CsLa2CuTeSe3 [Cmcm], element: Cu
functional: PBEsol, harmonic
top-to-bottom frequency ratio of the lowest-lying gap in the PBEsol phonon spectrum (1 when there is no gap): 1
PBEsol zero-point energy: 20.1 meV per atom
PBEsol vibrational entropy S_vib at 298 K: 353.6 J/(mol K)
PBEsol copper phonon band center: 103 cm⁻¹
average force constant of the Cu atoms from DFT-PBEsol: 46 N/m
DFT-PBEsol per-axis ⟨u²⟩^(1/2) of Cu at T = 0 K: 0.0549 Å

cubic perovskite CdCsBr3 [Pm-3m], temperature: 300
functional: self-consistent phonons (a learned potential corrected by r²SCAN, on DFT's structure as the potential relaxed it when warm)
vibrational entropy at room temperature from SCPH with an r2SCAN-corrected machine-learning potential: 266.0 J/(mol K)
lowest temperature of dynamical stability from SCPH with an r2SCAN-corrected MLIP: 30 K

AlB2-type LuB2 [P6/mmm]
functional: PBEsol, harmonic, at constant volume
harmonic Cv(298 K) from PBEsol: 52.2 J/(mol K)

wurtzite LaN [P6_3mc]
functional: r²SCAN, harmonic
band-edge frequency ratio f_upper/f_lower of the first phononic bandgap calculated with r2SCAN (1 if no gap exists): 1.27
r2SCAN ZPE: 44.7 meV per atom
r2SCAN vibrational entropy at 298 K: 56.8 J/(mol K)
measured: LaN (cubic, Fm-3m): standard entropy 60.5 J/(mol K) (298 K)

fcc Ir
functional: PET-OMAD-S (machine-learned potential)
directionally averaged linear coefficient of thermal expansion (CTE) at room temperature: 6.919 ppm/°C
mean Gruneisen parameter ⟨γ⟩ (300 K): 2.833
isobaric heat capacity at room temperature: 24.31 J/(mol K)
standard entropy at 298.15 K: 34.22 J/(mol K)
measured: linear thermal expansion coefficient 6.4 10⁻⁶/K (fcc), Grüneisen parameter 2.39, heat capacity 24.9 J/(mol K) (fcc, 298 K), standard entropy 35.5 J/(mol K) (298.15 K, evaluated compilation)

orthorhombic Fe2SrAs2 [Fmmm]
functional: DFT-PBEsol
directionally averaged linear coefficient of thermal expansion (CTE) at room temperature: 12.34 ppm/°C
mean Gruneisen parameter ⟨γ⟩ (300 K): 1.183
isobaric heat capacity at room temperature: 118.30 J/(mol K)
standard entropy at 298.15 K: 153.35 J/(mol K)

Li3CoF5 [P3]
functional: harmonic phonons (r²SCAN+U, with PBEsol+U's Born charges)
centroid of the r2SCAN+U phonon DOS: 306 cm⁻¹
maximum phonon frequency ω_max calculated with r²SCAN+U: 635 cm⁻¹
zero-point energy (r2SCAN+U): 56.9 meV per atom
vibrational heat capacity Cv at 298 K from r2SCAN+U harmonic phonons: 185.4 J/(mol K)

smithsonite (ZnCO3)
functional: PET-OMAD-S (machine-learned potential)
directionally averaged linear coefficient of thermal expansion (CTE) at room temperature: 9.792 ppm/°C
mean Gruneisen parameter ⟨γ⟩ (300 K): 1.282
isobaric heat capacity at room temperature: 80.00 J/(mol K)
standard entropy at 298.15 K: 81.50 J/(mol K)
measured: linear thermal expansion coefficient 9.07 10⁻⁶/K (calcite type, in the basal plane, 298 K), heat capacity 80.17 J/(mol K) (298 K), standard entropy 82.4 J/(mol K) (298.15 K)

tetragonal AgBaSF [P4/nmm]
functional: DFT-PBEsol
softest optical mode frequency at q = 0 (negative if unstable): 49.55 cm⁻¹
directionally averaged linear coefficient of thermal expansion (CTE) at room temperature: 20.67 ppm/°C
mean Gruneisen parameter ⟨γ⟩ (300 K): 1.955
isobaric heat capacity at room temperature: 98.04 J/(mol K)
standard entropy at 298.15 K: 150.60 J/(mol K)

body-centered cubic Ta
functional: PET-OMAD-S (machine-learned potential)
directionally averaged linear coefficient of thermal expansion (CTE) at room temperature: 7.744 ppm/°C
mean Gruneisen parameter ⟨γ⟩ (300 K): 1.801
isobaric heat capacity at room temperature: 24.64 J/(mol K)
standard entropy at 298.15 K: 43.13 J/(mol K)
measured: linear thermal expansion coefficient 6.6 10⁻⁶/K (fibre), Grüneisen parameter 1.68, heat capacity 25.3 J/(mol K) (293 K), standard entropy 41.5 J/(mol K) (298 K)

WRe [Pm-3m]
functional: PET-OMAD-S (machine-learned potential)
directionally averaged linear coefficient of thermal expansion (CTE) at room temperature: 6.647 ppm/°C
mean Gruneisen parameter ⟨γ⟩ (300 K): 2.489
isobaric heat capacity at room temperature: 48.88 J/(mol K)
standard entropy at 298.15 K: 75.48 J/(mol K)

AlB2-type YB2
functional: DFT-PBEsol
softest optical mode frequency at q = 0 (negative if unstable): 356.5 cm⁻¹
directionally averaged linear coefficient of thermal expansion (CTE) at room temperature: 5.913 ppm/°C
basal-plane linear expansion coefficient α⊥ at room temperature: 5.209 ppm/°C
c-axis coefficient of thermal expansion (CTE) at room temperature: 7.320 ppm/°C
mean Gruneisen parameter ⟨γ⟩ (300 K): 1.204
isobaric heat capacity at room temperature: 54.78 J/(mol K)
measured: linear thermal expansion coefficient 9.4 10⁻⁶/K (AlB2 type, along a, 293 to 873 K), linear thermal expansion coefficient 9.4 10⁻⁶/K (in the basal plane, 300 to 900 K), linear thermal expansion coefficient 8.5 10⁻⁶/K (AlB2 type, along c, 293 to 873 K)

trigonal PdRbCsC2 [P3m1]
functional: PET-OMAD-S (machine-learned potential)
directionally averaged linear coefficient of thermal expansion (CTE) at room temperature: 19.53 ppm/°C
mean Gruneisen parameter ⟨γ⟩ (300 K): 1.087
isobaric heat capacity at room temperature: 108.15 J/(mol K)
standard entropy at 298.15 K: 186.45 J/(mol K)

rhombohedral BiAgTe2 [R-3m], element: Ag
functional: PET-OMAD, harmonic (on a structure that the potential relaxed and DFT didn't)
upper-to-lower edge frequency ratio of the lowest phonon band gap (machine-learning potential, 1 if no gap): 1
EZP (ML potential): 14.0 meV per atom
harmonic lattice entropy at 298 K from ML force field phonons: 210.4 J/(mol K)
harmonic phonon heat capacity at 298 K calculated with a machine-learned potential: 98.4 J/(mol K)
MLIP-predicted mean silver phonon frequency: 69 cm⁻¹
single-axis rms vibrational amplitude of silver at 298 K with a machine learning interatomic potential: 0.156 Å

hexagonal AuLuSi [P-6m2], element: Au
functional: PBEsol, harmonic
top-to-bottom frequency ratio of the lowest-lying gap in the PBEsol phonon spectrum (1 when there is no gap): 1.22
PBEsol zero-point energy: 29.4 meV per atom
PBEsol vibrational entropy S_vib at 298 K: 112.2 J/(mol K)
PBEsol gold phonon band center: 96 cm⁻¹
average force constant of the Au atoms from DFT-PBEsol: 128 N/m
DFT-PBEsol per-axis ⟨u²⟩^(1/2) of Au at T = 0 K: 0.0321 Å

L12 AuAg3
functional: DFT-PBEsol
directionally averaged linear coefficient of thermal expansion (CTE) at room temperature: 15.71 ppm/°C
mean Gruneisen parameter ⟨γ⟩ (300 K): 2.563
isobaric heat capacity at room temperature: 101.48 J/(mol K)
standard entropy at 298.15 K: 169.72 J/(mol K)